First-principles data

tetragonal NbFe₄Al₅ intermetallic in P4/nmm was studied in r2SCAN meta-GGA, where its total magnetic moment per atom equals 0.0 μ_B/atom.
When BiSBr (Pnma) is measured, the smallest direct gap is 2.03 eV (film, photothermal deflection spectroscopy). Within r²SCAN+rVV10, orthorhombic bismuth thiobromide in Pnma is found to have a theoretical minimum direct band gap of 2.07 eV.
Within HSE06 hybrid DFT, monoclinic LiAlAs₂O₇ in C2 is found to have a total magnetic moment per atom of 0.0 μ_B/atom.
trigonal Mg₂OsH₆ (magnesium osmium hydride) in P3̄m1 was studied in r2SCAN meta-GGA, where its enthalpy of formation equals -0.3 eV/atom.
Within r²SCAN+D4, monoclinic Ti(SCN)₂Cl₂ in P2₁/c is found to have a total magnetic moment per atom of 0.0 μ_B/atom.
Within r²SCAN+U, monoclinic Ag₂Mn₃O₈ (silver manganese oxide) in C2/m is found to have a site magnetic moment (max.) of 2.68 μB, a volume magnetization μ0M of 0.55 T, an absolute DOS spin polarization at EF of 100 % and an energy gain of the FM state over the most stable alternative spin configuration of 7 meV per magnetic atom.
Within DFT-LDA, tetragonal dimanganese boride in I4/mcm (fixed Ni₂B cell) is found to have a DOS near EF (about ±0.2 eV) of 0.894 states/eV per atom.
Within LDA (VWN), orthorhombic silicon(IV) sulfide (uniaxial [100] strain of +3.6%) is found to have a theoretical minimum direct energy gap of 2.719 eV.